## Sr3TeS2 (P-3m1), p-type carriers
HSE06+SOC results
highest power factor over relaxation time (300 K): 4.1 ×10¹⁰ W/(m K² s)
highest power factor over relaxation time (600 K): 7.9 ×10¹⁰ W/(m K² s)
highest power factor over relaxation time (900 K): 12 ×10¹⁰ W/(m K² s)

## K2MgCl4 (I4/mmm), p-type carriers
HSE06+SOC results
Seebeck coefficient at 300 K (doping 1e+18 per cm³): 681 μV/K
Seebeck coefficient at 300 K (doping 1e+19 per cm³): 483 μV/K
Seebeck coefficient at 300 K (doping 1e+20 per cm³): 288 μV/K
Seebeck coefficient at 300 K (doping 1e+21 per cm³): 125 μV/K

## 10H-zinc sulfide (P6_3mc), vacant S site, Wyckoff 2a (0, 0, 0.28), at the chemical potential limit that most favors the defect
r2SCAN with HSE06 band edges results
formation energy with Fermi level at valence band top (charge +2): -1.24 eV
formation energy with Fermi level at valence band top (charge +1): 0.77 eV
formation energy with Fermi level at valence band top (charge 0): 2.03 eV
formation energy with Fermi level at valence band top (charge -1): 4.94 eV
formation energy with Fermi level at valence band top (charge -2): 7.92 eV

## ordered InAs0.4Sb0.6 (C2/m), neutral vacant Sb site (site 1 of 2), 30-atom cell, μi = μi(pure element)
DFT (r2SCAN) results
formation energy: 0.21 eV

## Ti2VCo (Fm-3m)
DFT (r2SCAN) results
interband ε2 (3 eV): 26
interband ε2 (5 eV): 8.4

## InGaS3 (P6_1)
G0W0 from r2SCAN, before the exciton results
calculated band gap by G0W0, before the exciton: 3.53 eV

## C19H14Cl2O3 (P21)
r2SCAN+rVV10 results
energy above hull: 235 meV/atom
cohesive energy: 5.17 eV/atom
density: 1.51 g/cm³

## M'-terbium tantalate
hybrid DFT (HSE06) results
remark: 4f levels left out
calculated least direct gap: 6.13 eV
calculated band gap with spin-orbit coupling: 5.67 eV
measured: TbTaO4 (C2/c): band gap = 4.0 eV (optical transmittance)

## Y2ZrAs3 (I4/mmm)
PET-OMAD-S (machine-learned potential) results
volume: 22.1 Å³/atom

## Rb4Ca3F10 (I4/mmm)
DFT (r2SCAN) results
hole mass (in the ab plane): 11 m_e

## R3m InSe(0001) on P21/m Zn3Mo2O9(001)
r2SCAN+rVV10 with HSE06 band edges results
valence offset (film less substrate): 1.32 eV
conduction offset (film less substrate): -1.96 eV

## Zr6FeAg2 (P-62m)
DFT (r2SCAN) results
bulk modulus: 103 GPa

## La2NiPd3Ge4 (P-4m2)
DFT (r2SCAN) results
permittivity at 633 nm (ε1): -2.6
permittivity at 633 nm (ε2): 13

## LiPdGeO4 (Imma)
DFT (r2SCAN) results
mean Bader charge (Li): 0.91 e
mean Bader charge (Pd): 1.24 e
mean Bader charge (Ge): 2.49 e
mean Bader charge (O): -1.16 e

## rutile titanium dioxide, vacancy-assisted diffusion of substitutional Hf on Ti sites, net charge -4
hybrid DFT (HSE06) results
migration barrier (along [0 0 1]): 2.39 eV
top of the highest hop in which the guest moves: 2.39 eV

## CrMo5Te8 (P1)
r2SCAN+rVV10 results
volume: 25.7 Å³/atom